First-principles data

With DFT-LDA, we obtain for bcc sodium (Na) (under 2 GPa) a mean coefficient of linear thermal expansion at T = 300 K of 32.20 ppm/°C, a heat-capacity-weighted average of the mode Grüneisen parameters at 300 K of 1.126, a constant-pressure heat capacity (Cp) at 300 K of 25.38 J/(mol K) and a S(298.15 K) of 43.40 J/(mol K). In the lab, Na (Im-3m) at ambient pressure shows a linear thermal expansion coefficient of 72.5 10⁻⁶/K, a Grüneisen parameter of 1.31, a heat capacity of 28.3 J/(mol K) (298 K) and a standard entropy of 12.2 cal/(mol K) (298 K, heat capacity integration). Calculations on Li<sub>2</sub>Zn<sub>2</sub>AsP in P-4m2, no. 115 with DFT (PBEsol) yield a mean coefficient of linear thermal expansion at T = 300 K of 15.68 ppm/°C, a heat-capacity-weighted average of the mode Grüneisen parameters at 300 K of 1.342, a constant-pressure heat capacity (Cp) at 300 K of 135.54 J/(mol K) and a S(298.15 K) of 162.66 J/(mol K). Calculations on A7 antimony (Sb) with PET-OMAD-S (machine-learned potential) yield a mean coefficient of linear thermal expansion at T = 300 K of 10.87 ppm/°C, a heat-capacity-weighted average of the mode Grüneisen parameters at 300 K of 0.891, a constant-pressure heat capacity (Cp) at 300 K of 24.62 J/(mol K) and a S(298.15 K) of 45.17 J/(mol K). When Sb (R-3m) is measured, the linear thermal expansion coefficient is 11 10⁻⁶/K (polycrystal, 298 K, CRC Handbook value), the Grüneisen parameter is 0.95 (rhombohedral, 293 K), the heat capacity is 25.2 J/(mol K) (273 K) and the standard entropy is 10.88 cal/(mol K) (rhombohedral). With PET-OMAD-S (machine-learned potential), we obtain for ZrNb<sub>3</sub>C<sub>4</sub> in Pm-3m, no. 221 a mean coefficient of linear thermal expansion at T = 300 K of 6.545 ppm/°C, a heat-capacity-weighted average of the mode Grüneisen parameters at 300 K of 1.878, a constant-pressure heat capacity (Cp) at 300 K of 151.20 J/(mol K) and a S(298.15 K) of 145.44 J/(mol K). Calculations on Mg<sub>2</sub>AgAuSb<sub>2</sub> in P-4m2, no. 115 with DFT (PBEsol) yield a mean coefficient of linear thermal expansion at T = 300 K of 15.00 ppm/°C, a heat-capacity-weighted average of the mode Grüneisen parameters at 300 K of 1.842, a constant-pressure heat capacity (Cp) at 300 K of 148.08 J/(mol K) and a S(298.15 K) of 236.88 J/(mol K). With DFT (PBEsol), we obtain for Al<sub>4</sub>SbAs<sub>3</sub> in P-43m, no. 215 a mean coefficient of linear thermal expansion at T = 300 K of 4.005 ppm/°C, a heat-capacity-weighted average of the mode Grüneisen parameters at 300 K of 0.528, a constant-pressure heat capacity (Cp) at 300 K of 178.72 J/(mol K), a S(298.15 K) of 233.76 J/(mol K) and a refractive index difference n<sub>e</sub> − n<sub>o</sub> of 0.000. With PET-OMAD-S (machine-learned potential), we obtain for KLiS in P4/nmm, no. 129 a mean coefficient of linear thermal expansion at T = 300 K of 27.63 ppm/°C, a heat-capacity-weighted average of the mode Grüneisen parameters at 300 K of 1.346, a constant-pressure heat capacity (Cp) at 300 K of 70.20 J/(mol K) and a S(298.15 K) of 88.32 J/(mol K). With DFT (PBEsol), we obtain for fcc calcium (Ca) in Fm-3m, no. 225 a mean coefficient of linear thermal expansion at T = 300 K of 20.24 ppm/°C, a heat-capacity-weighted average of the mode Grüneisen parameters at 300 K of 1.066, a constant-pressure heat capacity (Cp) at 300 K of 25.61 J/(mol K) and a S(298.15 K) of 42.18 J/(mol K). Experiment gives it a linear thermal expansion coefficient of 22 10⁻⁶/K (fcc, 298 K), a Grüneisen parameter of 1.16, a heat capacity of 25.9 J/(mol K) (298.15 K, evaluated compilation) and a standard entropy of 41 J/(mol K) (298 K).